Computed values

[r²SCAN] GdHf6NbO16 [P1]: enthalpy of formation = -3.7 eV atom⁻¹
[LAK] NdIr2 intermetallic [Fd-3m]: enthalpy of formation = -0.8 eV atom⁻¹; vs expt.: formation enthalpy = -202.8 kJ/mol (powder, direct synthesis calorimetry)
[r²SCAN] ytterbium copper tungsten oxide YbCuW2O8 [P2/c]: enthalpy of formation = -2.4 eV atom⁻¹
[HSE06] boron phosphide [P63mc]: enthalpy of formation = -0.5 eV atom⁻¹; vs expt.: BP (phase not stated): formation enthalpy = -27.6 kcal/mol (298 K, crystalline, fluorine bomb calorimetry)
[SCAN] scandium niobium gallium carbide Sc2NbGaC [P4/mmm] (remark: doubtful: it includes the strain energy of another functional's geometry): enthalpy of formation = -0.6 eV atom⁻¹
[r²SCAN] Ba4Zn2BiAsSb2 [Pm]: enthalpy of formation = -1.0 eV atom⁻¹
[r²SCAN+U] calcium plutonium ruthenium oxide Ca2PuRuO6 [P21/c]: enthalpy of formation = -2.8 eV atom⁻¹
[r²SCAN] cobalt aluminum silicide Co2Al2Si [P-3m1]: enthalpy of formation = -0.5 eV atom⁻¹